Computed values

Task: estimate the revTPSS result for wurtzite MgTe (P63mc).
Answer: volume per atom 34.1 A^3/atom
In the lab, it shows a volume of 33.00 Å³/atom (diffraction).

Task: estimate the DFT-r2SCAN result for tetragonal Co2VIn (P4/mmm).
Answer: volume per atom 13.6 A^3/atom

Q: What does r2SCAN+rVV10 give for tetragonal Cu2CrS4 (P-42m)?
A: The volume per atom is 19.9 A^3/atom.

Task: estimate the DFT-r2SCAN result for a disordered solid solution of GdGa0.125Al0.875O3 (Pnma).
Answer: volume per atom 10.5 A^3/atom

Q: What does DFT-r2SCAN give for rhombohedral Pd8AuSn6 (R-3)?
A: The volume per atom is 19.3 A^3/atom.

Task: estimate the DFT-r2SCAN result for RbGd2CuS4 (Cmcm).
Answer: volume per atom 24.0 A^3/atom
In the lab, it shows a volume of 23.69 Å³/atom (153 K, diffraction).

Q: What does DFT-r2SCAN give for C15 NbCr2?
A: The volume per atom is 13.8 A^3/atom.
As measured, it has a volume of 14.13 Å³/atom (diffraction).

Task: estimate the DFT-r2SCAN result for monoclinic K2CN4O5 (P2_1/c).
Answer: volume per atom 13.8 A^3/atom

Q: What does EAM (force field) give for tetragonal Co3Cu5 (P4/mmm)?
A: The volume per atom is 11.6 A^3/atom.

Q: What does DFT-PBEsol give for monoclinic PbGe2 (C2/m)?
A: The volume per atom is 28.1 A^3/atom.

Q: What does DFT-HSE06 give for tetragonal NbRh (P4/mmm) (under biaxial strain of +0.8% in the (100) plane)?
A: The volume per atom is 15.6 A^3/atom.
As measured, unstrained NbRh (P4/mmm) has a volume of 15.38 Å³/atom (diffraction).

Q: What does DFT-r2SCAN give for cubic PtSi64 (P-43m)?
A: The volume per atom is 20.0 A^3/atom.

Q: What does DFT-HSE06 give for rhombohedral ordered Ca2PCl0.5I0.5 (R-3m)?
A: The volume per atom is 27.8 A^3/atom.

Task: estimate the DFT-PBEsol result for tetragonal MnCu3Zn4 (P4/mmm).
Answer: volume per atom 12.4 A^3/atom

Task: estimate the DFT-PBEsol result for rhombohedral Co2Cu5Al (R-3m) (+0.75% uniaxial deformation along [0001]).
Answer: volume per atom 11.6 A^3/atom

Q: What does PET-MAD-S 1.6 (machine-learned potential) give for tetragonal TiZnBi (I4/mmm)?
A: The volume per atom is 20.5 A^3/atom.

Q: What does SevenNet-0 (machine-learned potential) give for tetragonal WMn2Ge (P4/mmm) (remark: doubtful: it relaxed to a cell whose proportions differ from the given one's by over 8%)?
A: The volume per atom is 13.2 A^3/atom.

Task: estimate the DFT-r2SCAN result for UAs (R-3m).
Answer: volume per atom 25.7 A^3/atom
In experiments on UAs (Fm-3m), the volume is 23.96 Å³/atom (diffraction).

Q: What does r2SCAN+U give for tetragonal Li2Cu2O(SO4)2 (P4_2/m)?
A: The volume per atom is 11.7 A^3/atom.

Task: estimate the HSEsol result for orthorhombic FeCoC (P2_12_12) (2/2 superlattice) (remark: doubtful: the cell isn't fully relaxed).
Answer: volume per atom 9.2 A^3/atom

Q: What does DFT-HSE06 give for tetragonal TaMo7 (P4/mmm)?
A: The volume per atom is 15.7 A^3/atom.

Q: What does DFT-r2SCAN give for tetragonal LaAl11 (I4_1/amd)?
A: The volume per atom is 18.1 A^3/atom.

Task: estimate the DFT-r2SCAN result for orthorhombic Sc4PTe3 (Cmmm).
Answer: volume per atom 23.8 A^3/atom

Q: What does PET-MAD-S 1.6 (machine-learned potential) give for monoclinic ordered Cd2SnSe1.5S2.5 (Pm)?
A: The volume per atom is 27.9 A^3/atom.